{"compound": "Tl-doped SnO (10^17.65 cm⁻³) grown at 475 °C with an anion share of 1", "method": "VASP (PBEsol with hybrid band edges)", "log₁₀ of the hole density in cm⁻³": 17.63, "acceptor ionisation energy [eV]": 0.0606, "dopant supersaturation [eV]": -0.286}
{"compound": "NaMn2SbTe", "space_group": "#129", "method": "r2SCAN+rVV10", "calculated density [g/cc]": 4.88, "energy above the convex hull of competing phases [meV per atom]": 45, "cohesive energy [eV per atom]": 3.19}
{"compound": "Sr2PtH4", "space_group": "#139", "method": "r²SCAN", "heat of formation [eV per atom]": -0.70}
{"compound": "α-germanium(II) telluride", "method": "PBEsol", "bulk modulus B [GPa]": 44, "experimental value": "bulk modulus 36.7 GPa (resonant ultrasound spectroscopy at room temperature)"}
{"compound": "Lu3HgN", "space_group": "#221", "method": "PBE", "mean atomic volume [Å³/atom]": 20.4}
{"compound": "MgHgS2", "space_group": "R3m", "method": "PBEsol", "remark": "doubtful", "static dielectric constant κ": 12.3}
{"compound": "Sc4CF6", "space_group": "#215", "method": "r²SCAN", "calculated band gap E_g [eV]": 0.00}
{"compound": "GaAl2PN4", "space_group": "#121", "method": "PET-MAD-S 1.6 (machine-learned potential)", "remark": "doubtful: it relaxed to a cell whose proportions differ from the given one's by over 8%", "min. optical phonon freq. at Γ (imag. as negative) [cm⁻¹]": 127.2}
{"compound": "Ca2RhCuH6", "space_group": "#225", "method": "r²SCAN", "mean atomic volume [Å³/atom]": 9.5}
{"compound": "Pb2SBr2", "space_group": "#164", "method": "HSE06", "calculated minimum direct band gap [eV]": 2.07}
{"compound": "PdRhO4", "space_group": "Cmmm", "method": "PBEsol", "remark": "the magnetic order is undecided", "maximum atomic magnetic moment μ_max [μ_B]": 0.29, "saturation magnetisation μ_0M_s [T]": 0.00, "magnitude of the spin polarisation of the Fermi-level density of states [%]": 0.0, "min(E_non-FM) − E_FM [meV per magnetic atom]": -3}
{"compound": "L12 Ni3Ge", "space_group": "#221", "system": "at 4 GPa", "method": "r²SCAN", "remark": "doubtful", "intrinsic resistivity at 300 K [μΩ cm]": 36.0}
{"compound": "antifluorite diberyllium carbide", "method": "PBE", "bulk modulus B [GPa]": 202}
{"compound": "Sc2Sb3Te3Br9", "space_group": "#157", "method": "r2SCAN+rVV10", "mean atomic volume [Å³/atom]": 32.7}
{"compound": "Cr2SeSCl2", "space_group": "#25", "method": "r2SCAN+rVV10", "calculated density [g/cc]": 3.83, "energy above the convex hull of competing phases [meV per atom]": 24, "cohesive energy [eV per atom]": 3.87}
{"compound": "GaAsO3", "space_group": "#148", "method": "r2SCAN+rVV10", "mean atomic volume [Å³/atom]": 13.1}
{"compound": "ScPtAl", "space_group": "#62", "method": "PBE", "heat of formation [eV per atom]": -1.14}
{"compound": "AgTaW2", "space_group": "#35", "method": "PBEsol", "min. optical phonon freq. at Γ (imag. as negative) [cm⁻¹]": 18.64}
{"compound": "rocksalt lanthanum monophosphide", "space_group": "#225", "method": "BLYP", "remark": "without LO-TO splitting", "highest Γ-point phonon frequency [cm⁻¹]": 142}
{"compound": "Mn2Pd5Ge", "space_group": "#123", "method": "PBE", "maximum atomic magnetic moment μ_max [μ_B]": 3.96, "saturation magnetisation μ_0M_s [T]": 0.00, "magnitude of the spin polarisation of the Fermi-level density of states [%]": 0.0, "min(E_non-FM) − E_FM [meV per magnetic atom]": -14.1}
{"compound": "InAlPAs", "space_group": "#156", "system": "+1.5% biaxial strain in the (0001) plane, other dimensions held", "method": "PBEsol", "strain-induced change in total energy [meV per atom]": 5.333, "average in-plane stress (tensile positive) [GPa]": 2.370}
{"compound": "Na2MgGeS4", "space_group": "#121", "method": "r²SCAN", "high-frequency dielectric constant ε_∞": 4.48, "frequency of the lowest-lying optical mode [cm⁻¹]": 70, "highest Γ-point phonon frequency including LO–TO splitting [cm⁻¹]": 419, "vibrational frequency of sodium moving in phase with its own copies [cm⁻¹]": 124}
{"compound": "ordered NbAs0.5P0.5", "space_group": "#187", "method": "r²SCAN", "electronic DOS in a window of about ±0.2 eV centered on the Fermi energy [states/eV per atom]": 0.198, "avg. Fermi velocity v_F [10⁵ m/s]": 3.429, "G_VRH [GPa]": 112.6, "Hill-averaged Young's modulus [GPa]": 279.4, "C11 [GPa]": 259.5, "C12 [GPa]": 103.2}
{"compound": "CeNb2O6", "space_group": "#62", "method": "r2SCAN+U", "remark": "the magnetic order is undecided", "maximum atomic magnetic moment μ_max [μ_B]": 0.96, "saturation magnetisation μ_0M_s [T]": 0.15, "magnitude of the spin polarisation of the Fermi-level density of states [%]": 16}